Measured properties

As measured, EuGa4 (BaAl4-type tetragonal, I4/mmm, 10 atoms per cell, 300 K, powder XRD) is found to have a conventional cell volume of 206 Å³.

AmTe (NaCl type, Fm-3m, Z = 4, 298 K) was studied experimentally, and its conventional cell volume equals 235.6 Å³.

As measured, LiBC (hexagonal layered, ordered B-C layers, P63/mmc, 6 atoms per cell, x-ray diffraction) is found to have a conventional cell volume of 46.23 Å³.

As measured, NaWO3 (cubic, Pm-3m, 5 atoms per cell) is found to have a conventional cell volume of 57.07 Å³.

As measured, LiTb5Sn3 (P63/mcm, Z = 2, 293 K, diffraction) is found to have a conventional cell volume of 462.4 Å³.

CaO (Fm-3m, 8 atoms per cell, 298 K, diffraction) was studied experimentally, and its conventional cell volume equals 111.3 Å³.

Ti5AlSn2 (I4/mcm, 32 atoms per cell, powder, X-ray Rietveld refinement) was studied experimentally, and its conventional cell volume equals 586.6 Å³.

As measured, Sc2O3 (bixbyite, Ia-3, 80 atoms per cell) is found to have a conventional cell volume of 953.9 Å³.

Lu2O2Bi (ThCr2Si2 type, I4/mmm, Z = 2, polycrystal, excess oxygen incorporated using CaO, powder XRD Rietveld) was studied experimentally, and its conventional cell volume equals 189.2 Å³.

As measured, Po (cubic, Pm-3m, 1 atom) is found to have a conventional cell volume of 37.93 Å³.

As measured, PbMoO4 (scheelite-type tetragonal, I41/a, 24 atoms per cell, single crystal, 296 K, single-crystal XRD) is found to have a conventional cell volume of 357.4 Å³.

NbB2 (AlB2 type (C32), P6/mmm, 3 atoms per cell, ideal composition, X-ray diffraction) was studied experimentally, and its conventional cell volume equals 27.29 Å³.

Na2C2O7N8H6 (C2, 50 atoms per cell, 153 K, diffraction) was studied experimentally, and its conventional cell volume equals 520.4 Å³.

SrI2 (Pbca, Z = 8, diffraction) was studied experimentally, and its conventional cell volume equals 994.7 Å³.

NiAl (CsCl type (B2), Pm-3m, 2 atoms per cell) was studied experimentally, and its conventional cell volume equals 24.04 Å³.

As measured, C16H16O14U (P-1, Z = 1, 150 K, diffraction) is found to have a conventional cell volume of 457.1 Å³.